First-principles data

r²SCAN run on hexagonal Zr4P3Te (P63/mmc, No. 194) finished: elastic bulk modulus = 125 GPa, shear modulus = 73 GPa, Young's modulus E = 183 GPa
r2SCAN+U run on rhombohedral zinc nickel cobalt oxide ZnNi2Co2O5 (R-3m, No. 166) finished: elastic bulk modulus = 201 GPa, shear modulus = 88 GPa, Young's modulus E = 230 GPa
r²SCAN run on L12 scandium trialuminide finished: elastic bulk modulus = 94 GPa, shear modulus = 80 GPa, Young's modulus E = 186 GPa; vs expt.: bulk modulus 91.5 GPa (L12 ordered cubic, 298 K), shear modulus 68 GPa, Young's modulus 166 GPa (L1_2, 298 K)